First-principles data

We ran PBEsol on rhombohedral Ag₃As₂FrRb₂ in #166 (remark: without LO-TO splitting) and found that its highest zone-center phonon is 236 cm⁻¹.
When orthorhombic Ge₂Ni in #64 is calculated with r²SCAN, the superconducting temperature at other mu star (0.10) is 0.76 K and the superconducting temperature at other mu star (0.16) is 0.11 K.
When tetragonal Pd₃Sc₄Zn in #123 is calculated with BEEF-vdW (remark: doubtful), the density of states within about 0.2 eV of the Fermi level is 0.754 states/eV per atom.
When electron transport in orthorhombic O₂Sn in #60 is calculated with HSE06+SOC, the highest power factor over relaxation time (300 K) is 2.0 ×10¹⁰ W/(m K² s), the highest power factor over relaxation time (600 K) is 5.5 ×10¹⁰ W/(m K² s) and the highest power factor over relaxation time (900 K) is 10 ×10¹⁰ W/(m K² s).
We ran r²SCAN on P2-type CoNaO₂ and found that its calculated smallest direct gap is 1.756 eV.
When ZnAl4As4Se in R3m is calculated with HSE06, the electronic permittivity is 7.75, the refractive index is 2.78, the birefringence is 0.009, the reflectance below the gap is 0.222 and the electronic polarisability is 37.8 Å³ per formula unit.
We ran r²SCAN on hexagonal Al₃HfZr₅ in #193 and found that its field gradient Vzz (Hf) is 1.07 ×10²¹ V/m², its field gradient's asymmetry (Hf) is 0.00, its quadrupole coupling size (Hf) is 87.3 MHz, its highest NQR line (Hf) is 18.7 MHz, its field gradient Vzz (Al) is 0.65 ×10²¹ V/m² and its field gradient's asymmetry (Al) is 0.50.
When NaHSO4·H2O (Cc) is measured, the refractive index is 1.46 (at 589 nm, middle principal value). We ran r2SCAN shifted to the HSE06 gap on matteuccite (NaHSO₄·H₂O) and found that its refractive index at long wavelengths is 1.49, its electronic permittivity is 2.22, its refractive index at 589 nm is 1.50, its birefringence at long wavelengths is 0.040, its birefringence at 589 nm is 0.041 and its Abbe number is 86.